EAM (force field) gives Au1 Ta1 in P4/nmm, no. 129 (remark: doubtful: it relaxed to a cell whose proportions differ from the given one's by over 8%) a volume of 18.3 Å³/atom.
DFT-r2SCAN gives Mo1 Ni2 Pd1 in Pmmm, no. 47 a volume of 12.8 Å³/atom.
DFT-r2SCAN predicts that B5 La1 Mg1 O10 in P21/c, no. 14 has a volume of 9.3 Å³/atom. As measured, B5 La1 Mg1 O10 (P21/c) has a volume of 9.40 Å³/atom (diffraction).
r2SCAN+rVV10 predicts that Ni1 P1 S3 in C2/m, no. 12 has a volume of 18.4 Å³/atom.
r2SCAN+rVV10 gives O6 Sr2 Ta1 Ti1 in Fm-3m, no. 225 a volume of 12.5 Å³/atom.
r2SCAN+U gives Al1 Co1 Cu1 O4 in P41, no. 76 a volume of 9.4 Å³/atom.
DFT (LDA) gives Au1 Ca1 Pt2 Y2 in I4mm, no. 107 a volume of 20.7 Å³/atom.
DFT-PBEsol predicts that Bi2 O6 Sr1 Zr1 in R3, no. 146 has a volume of 15.5 Å³/atom.